Within r²SCAN+rVV10, a (1 1 -1)-oriented monoclinic Cu2CdSnTe3S surface (Cm) (outermost layer a half-occupied layer of Cd, subsurface Te, from the bulk band edges) is found to have a surface IP of 4.35 eV.
Within DFT (r2SCAN), a (1 0 0)-oriented orthorhombic Al2SeO6 surface (Pnnm) (outermost layer 2 O, subsurface O, from the bulk band edges) is found to have a surface IP of 8.47 eV.
a (0 1 0)-oriented monoclinic CdAl2SiP4 surface (Pc) was studied in r²SCAN+rVV10, where its surface IP equals 5.51 eV.
a (1 0 2)-oriented chalcopyrite copper aluminum diselenide surface (outermost layer CuAlSe2, subsurface CuAlSe2, from the bulk band edges) was studied in hybrid DFT (HSE06), where its surface IP equals 6.01 eV.
a (0 0 1)-oriented beta-lead dioxide surface (P42/mnm) (3.4 Å film) was studied in DFT (r2SCAN), where its surface IP equals 8.22 eV.
a (0001)-oriented trigonal Li2CeP2 surface (P-3m1) (outermost layer Li, subsurface P, from the bulk band edges) was studied in DFT (r2SCAN), where its surface IP equals 3.81 eV.
a (1 3 0)-oriented orthorhombic calcium gallate surface (Pnma) was studied in DFT-PBEsol, where its surface IP equals 5.99 eV.
Within DFT (r2SCAN), a (0 0 1)-oriented tetragonal K2MgH4 surface (I4/mmm) is found to have a surface IP of 3.82 eV.
Within r²SCAN+rVV10, a (1 0 0)-oriented monoclinic bismuth selenide surface (C2/m) (outermost layer Se, subsurface Bi and Se, from the bulk band edges) is found to have a surface IP of 5.57 eV.
Within hybrid DFT (HSE06), a (1 0 0)-oriented cubic YNiSb surface (F-43m) (outermost layer YSb, subsurface Ni, from the bulk band edges) is found to have a surface IP of 3.41 eV.
The (100) surface of Cs2DyCl5 (Pnma) (ending in 2 Cl over Cs, Cl, Dy and Cs, from the bulk band edges) was studied in hybrid DFT (HSE06) (remark: 4f levels left out), where its surface IP equals 7.89 eV.
Within DFT (r2SCAN), the (110) surface of Na2Mg2FeH8 (Pbam) (ending in H over 2 Na, from the bulk band edges) is found to have a surface IP of 3.38 eV.
A (001) film of BaMgS2 (about 9 Å thick (on the ordered crystal's own axes)) was studied in DFT-PBEsol, where its IP equals 4.40 eV.
Within hybrid DFT (HSE06), a (1 0 0)-oriented monoclinic ordered SiSe1.5S0.5 surface (Cm) (outermost layer Se, subsurface S, from the bulk band edges) is found to have a surface IP of 6.51 eV.
Within DFT (r2SCAN), the (100) surface of MgZn3O4 (I4/mmm) is found to have a surface IP of 4.94 eV.
The (102) surface of AgZn2AlSe4 (I-42m) was studied in r²SCAN+rVV10, where its surface IP equals 5.90 eV.
a (0 1 0)-oriented monoclinic tantalum dioxide surface (P21/c) (7.2 Å film) was studied in hybrid DFT (HSE06), where its surface IP equals 4.70 eV.
Within DFT (r2SCAN), a (10-10)-oriented hexagonal Sm3MnAlS7 surface (P63) (outermost layer a half-occupied layer of Mn, subsurface 2 S, from the bulk band edges) (remark: 4f levels left out) is found to have a surface IP of 4.96 eV.
Experimentally, SrTiO3 (cubic perovskite, Pm-3m) has a surface ionisation energy of 7.5 eV ((001) face, photoelectron spectroscopy). Within DFT (r2SCAN), a (1 1 0)-oriented cubic strontium titanate surface is found to have a surface IP of 6.31 eV.
Within hybrid DFT (HSE06), a (1 1 -1)-oriented M-type lutetium tantalate surface (outermost layer O, subsurface Lu, from the bulk band edges) is found to have a surface IP of 6.57 eV.
a (11-20)-oriented trigonal RbMgRhCl6 surface (P312) (12.5 Å film) was studied in TM, where its surface IP equals 6.59 eV.
a (1 1 0)-oriented monoclinic RbInS2 surface (C2/c) (outermost layer In, subsurface 2 S and S, from the bulk band edges) was studied in hybrid DFT (HSE06), where its surface IP equals 6.02 eV.
Within DFT (r2SCAN), a (0 0 1)-oriented monoclinic Ba2Ga2SiO7 surface (P21) (outermost layer BaO, subsurface GaO, from the bulk band edges) is found to have a surface IP of 5.58 eV.
a (1 0 0)-oriented tetragonal Na2BaSiSe4 surface (I-42m) (11.1 Å film) was studied in SCAN+rVV10, where its surface IP equals 5.92 eV.
A sheet of monoclinic NiC4N2H8O4 (C2/m) (1 layer) was studied in r²SCAN+rVV10, where its surface IP equals 5.36 eV.
Within hybrid DFT (HSE06), a (1 1 0)-oriented monoclinic Rb8Fe2O7 surface (P21/c) (outermost layer Rb, subsurface Rb, from the bulk band edges) is found to have a surface IP of 2.79 eV.
a (0 1 0)-oriented orthorhombic barium zincate surface (Pna21) (11.0 Å film) was studied in r²SCAN+D3(BJ), where its surface IP equals 3.81 eV.
a (0 1 0)-oriented monoclinic Cr2Ag2SbS6 surface (C2/m) (5.4 Å film) was studied in DFT-PBEsol, where its surface IP equals 5.11 eV.
Within hybrid DFT (HSE06), a (10-10)-oriented rhombohedral NaLuO2 surface (R-3m) (9.5 Å film) is found to have a surface IP of 3.59 eV.
Within DFT (r2SCAN), a (0 0 1)-oriented orthorhombic In2VO5 surface (Cmcm) (15.4 Å film) is found to have a surface IP of 5.29 eV.
The (001) surface of δ-Y2S3 (P21/m) (ending in S over Y, from the bulk band edges) was studied in DFT (r2SCAN), where its surface IP equals 5.48 eV.
a (11-20)-oriented rhombohedral CrMoF6 surface (R-3) (outermost layer F, subsurface F and F, from the bulk band edges) was studied in r²SCAN+U, where its surface IP equals 7.37 eV.